{"formula": "NaMgSb", "sg": "F-43m", "xc": "DFT-HSE06", "calculated bandgap energy [eV]": 1.77}
{"formula": "AgIn5Te4Se4", "sg": "P-42m", "xc": "r2SCAN and r2SCAN+rVV10", "total (electronic + ionic) dielectric constant": 12.2}
{"formula": "Ca2AsI", "sg": "R-3m", "case": "p-type conduction", "xc": "r2SCAN + SOC", "largest ratio of power factor to scattering time at 300 K [×10¹⁰ W/(m K² s)]": 6.7, "largest ratio of power factor to scattering time at 600 K [×10¹⁰ W/(m K² s)]": 25, "largest ratio of power factor to scattering time at 900 K [×10¹⁰ W/(m K² s)]": 43}
{"formula": "half-Heusler ZrPdPb", "sg": "F-43m", "case": "at 600 K", "xc": "DFT-r2SCAN", "median phonon MFP for thermal transport [nm]": 49, "median speed of heat-carrying phonons [km s⁻¹]": 2.1, "median relaxation time τ of the heat carriers [ps]": 16}
{"formula": "SrCaIrGaO6", "sg": "Cm", "case": "uniaxial strain ε = -1% along [001]", "xc": "DFT-HSE06", "magnetization M [μB/atom]": 0.20}
{"formula": "Ca3InN", "sg": "Pm-3m", "xc": "DFT-PBEsol", "bulk modulus B_0 [GPa]": 53}
{"formula": "Ca2Au2InAl3", "sg": "Cm", "case": "(001) facet, terminated by half a layer of Al over CaAu", "xc": "DFT-r2SCAN", "work function Φ [eV]": 3.63}
{"formula": "V2O3F3", "sg": "P1", "xc": "r2SCAN+U", "conduction-band density-of-states effective mass [m0]": 4.2, "conduction-band effective DOS at 300 K [cm^-3]": 2.1e+20, "gap to the next-higher conduction band in the same spin channel [eV]": 0.09, "hole effective mass [m0]": 48, "m_h* (DOS) [m0]": 24, "hole effective density of states (Nv) at 300 K [cm^-3]": 2.9e+21}
{"formula": "FeTiSnO6", "sg": "P2", "xc": "r2SCAN+U+rVV10", "maximum on-site magnetic moment [Bohr magnetons]": 3.94, "magnetization [T]": 0.00, "energy by which FM order is favored over the best competing order [meV per magnetic atom]": -113}
{"formula": "Pr2Zr2O7", "sg": "Fd-3m", "xc": "DFT-HSE06", "electronic dielectric constant": 4.18, "refr. index": 2.04, "birefringence magnitude": 0.000, "sub-bandgap reflectance": 0.118, "electronic dipole polarizability [Å³ per formula unit]": 19.1}
{"formula": "Mg2CdTe3", "sg": "Cc", "case": "Cd antisite on the Mg site, lattice site 4a (0 0.08 0), growth environment most favourable for its incorporation", "xc": "r2SCAN+rVV10 with HSE06 band edges", "defect formation energy E^f for a mid-gap Fermi level [eV]": -0.01}
{"formula": "SrAl2O4", "sg": "P21/m", "xc": "EV93", "remark": "doubtful", "electron effective mass [m0]": 1.24}
{"formula": "AgAu2SiTe4", "sg": "I-42m", "xc": "r2SCAN+rVV10", "first-neighbor distance r(Si–Te) [Å]": 2.55, "first-neighbor distance r(Au–Te) [Å]": 2.70, "first-neighbor distance r(Ag–Te) [Å]": 2.76}
{"formula": "Ce4O4I3Br", "sg": "P4mm", "xc": "r2SCAN+rVV10", "atomic volume [A^3/atom]": 24.5}
{"formula": "La2MgAu4Ga3", "sg": "P-4m2", "xc": "DFT-r2SCAN", "first-neighbor distance r(Au–Ga) [Å]": 2.52, "first-neighbor distance r(Mg–Au) [Å]": 2.66, "first-neighbor distance r(La–Ga) [Å]": 3.38}
{"formula": "HfS2 on WTeS", "xc": "r2SCAN+rVV10 with HSE06 band edges", "remark": "this method failed a lab check: barrier for holes", "band offset VBM(WTeS) − VBM(HfS2) [eV]": 0.828}
{"formula": "MnSbS2Br", "sg": "C2/m", "case": "(001) biaxial strain, ε = -1%", "xc": "DFT (LDA)", "atomic volume [A^3/atom]": 21.2, "measured": "unstrained MnSbS2Br (C2/m): volume 23.38 Å³/atom (diffraction)"}
{"formula": "Y3ScSb4", "sg": "Cmmm", "xc": "r2SCAN+rVV10", "atomic volume [A^3/atom]": 28.5}
{"formula": "Cs2PdPo2", "sg": "Immm", "xc": "DFT-HSE06", "calculated smallest direct gap [eV]": 1.69, "calculated E_g^SOC [eV]": 0.26, "calculated lowest direct bandgap including spin-orbit interaction [eV]": 1.32}
{"formula": "MnSn5Br12", "sg": "C2/m", "xc": "r2SCAN+U+rVV10 shifted to the HSE06 gap", "direct absorption onset at α = 1 μm⁻¹ [eV]": 3.13, "calculated energy difference ΔE (absorption onset minus band gap) [eV]": 0.22, "direct absorption onset at α = 10 μm⁻¹ [eV]": 3.65, "α_dir(589 nm) [per μm]": 0.00, "η_max of an ideal 0.5 μm thick solar cell (direct transitions only) [%]": 3.3}
{"formula": "HgCdTe2", "sg": "P3m1", "case": "F substitutional on Te, lattice site 1a (0 0 0.37), growth environment most favourable for its incorporation", "xc": "r2SCAN+rVV10 with HSE06 band edges", "remark": "further charges may be stable", "formation energy E_f of the defect with charge +1 for a Fermi level at the top of the valence band [eV]": 0.93, "formation energy E_f of the defect with charge -1 for a Fermi level at the top of the valence band [eV]": 2.08}
{"formula": "MgInF5", "sg": "C2/c", "xc": "DFT-HSE06", "calculated smallest direct gap [eV]": 7.07}
{"formula": "S", "sg": "C222_1", "xc": "rVV10", "lowest optical phonon frequency at Γ (imaginary shown as negative) [cm-1]": 77.13}
{"formula": "FeCo2Ni", "sg": "I-4m2", "xc": "DFT-r2SCAN", "magnetic moment on the iron atom [Bohr magnetons]": 2.94, "magnetic moment on the nickel atom [Bohr magnetons]": 0.67}